* Sb₂Se₃ (antimony(III) selenide) (P2₁/m): LDA (remark: doubtful: it relaxed to a cell whose proportions differ from the given one's by over 8%) volume 27 Å³/atom; vs measured: Sb2Se3 (Pnma): volume 26.92 Å³/atom (diffraction)
* ζ-vanadia: r2SCAN calculated band gap 1.8 eV; vs measured: V2O5 (Pmmn): optical gap 2.31 eV (powder, diffuse reflectance)
* CaMgAuIn (C2/m), (110) slab, 12.4 Å thick: PBEsol+D3(BJ) (remark: doubtful: it includes the strain energy of another functional's geometry) surface energy 1.3 J/m2
* SrRhCu2Ga4 (R-3m): r2SCAN reflectance (450 nm) 41 %, reflectance (550 nm) 54 %, reflectance (633 nm) 62 %, reflectance (650 nm) 62 %